Calculated properties

Ca₂ZnBiSb (space group Cmc2₁, No. 36) | HSE06 hybrid DFT | calculated least direct gap 0.59 eV | calculated band gap with spin-orbit coupling 0.06 eV | calculated least direct gap with spin-orbit coupling 0.23 eV
Ag₃VO₄ (space group C2/c, No. 15) | optB88-vdW | calculated least direct gap 1.17 eV
SiAs₄Te₇ (space group P3̄m1, No. 164) | HSE06 hybrid DFT | calculated least direct gap 0.38 eV | calculated band gap with spin-orbit coupling 0.17 eV
MgZn₂P₂ (space group P3̄m1, No. 164) | HSE06 hybrid DFT | calculated least direct gap 2.15 eV
TlNiSO₄ (space group P2₁/m, No. 11) | HSE06 hybrid DFT | calculated least direct gap 2.22 eV | calculated band gap with spin-orbit coupling 1.89 eV
NaYMnBr₆ (space group P3̄1c, No. 163) | HSE06 hybrid DFT | calculated least direct gap 4.84 eV
K3Ge2Nb3O13 (space group P-62m) | HSE06 hybrid DFT | calculated least direct gap 3.96 eV | calculated band gap with spin-orbit coupling 3.96 eV
NaGeBr₃ (space group R3c, No. 161) | HSE06 hybrid DFT | calculated least direct gap 2.84 eV | calculated band gap with spin-orbit coupling 2.72 eV
CaMg₂F₆ (space group C2/m, No. 12) | HSE06 hybrid DFT | calculated least direct gap 9.37 eV
Cs₂WBr₄F₂ (space group C2/m, No. 12) | r2SCAN+U+rVV10 | calculated least direct gap 2.02 eV | calculated band gap with spin-orbit coupling 1.91 eV
RbK₂Cu₃Sb₂ (space group R3̄m, No. 166) | HSE06 hybrid DFT | calculated least direct gap 1.81 eV | calculated band gap with spin-orbit coupling 1.80 eV | calculated least direct gap with spin-orbit coupling 1.80 eV
C₁₉H₁₆ClNO₂ (space group P1̄, No. 2) | r2SCAN+rVV10 | calculated least direct gap 3.09 eV
AgBiGeTe₃ (space group P2₁/m, No. 11) | HSE06 hybrid DFT | calculated least direct gap 0.57 eV | calculated band gap with spin-orbit coupling 0.00 eV
KUNbO6 (space group Pnma) | HSE06 hybrid DFT | calculated least direct gap 3.92 eV | calculated band gap with spin-orbit coupling 3.69 eV | calculated least direct gap with spin-orbit coupling 3.69 eV
AgHg₂RhF₈ (space group P2/m, No. 10) | HSE06 hybrid DFT | calculated least direct gap 2.20 eV | calculated band gap with spin-orbit coupling 2.05 eV | calculated least direct gap with spin-orbit coupling 2.12 eV
CdBeSe2 (space group I-42d) | HSE06 hybrid DFT | calculated least direct gap 2.77 eV | calculated band gap with spin-orbit coupling 2.65 eV | calculated least direct gap with spin-orbit coupling 2.65 eV
KCuMnS₂ (space group Cmme, No. 67) | HSE06 hybrid DFT | calculated least direct gap 3.03 eV
Fr₂SbF₈ (space group C2/m, No. 12) | HSE06 hybrid DFT | calculated least direct gap 4.22 eV | calculated band gap with spin-orbit coupling 4.20 eV
Mg₃Sn(CO₃)₄ (space group R32, No. 155) | GW (G₀W₀@r2SCAN) | calculated least direct gap 6.60 eV | quasiparticle weight at valence top 0.81 | quasiparticle weight at conduction bottom 0.83 | calculated band gap with spin-orbit coupling 6.42 eV | calculated least direct gap with spin-orbit coupling 6.42 eV
Hg3AsSe4Br (space group P63mc) | r2SCAN+rVV10 | calculated least direct gap 1.66 eV | calculated band gap with spin-orbit coupling 1.40 eV; vs expt.: band gap = 2.1 eV (optical absorption)
KCuHgBr4 (space group P21/m) | r2SCAN+rVV10 | calculated least direct gap 1.13 eV | calculated band gap with spin-orbit coupling 1.12 eV
Cs2SrI4 (space group C2/m) | HSE06 hybrid DFT | calculated least direct gap 4.69 eV | calculated band gap with spin-orbit coupling 4.23 eV | calculated least direct gap with spin-orbit coupling 4.44 eV
ZnInSbF₆ (space group P3, No. 143) | r2SCAN+rVV10 | calculated least direct gap 3.04 eV | calculated band gap with spin-orbit coupling 2.78 eV
zinc-blende CdS (space group F4̄3m, No. 216) | PBE0 | calculated least direct gap 2.74 eV; vs expt.: band gap = 2.42 eV (sphalerite, 298 K)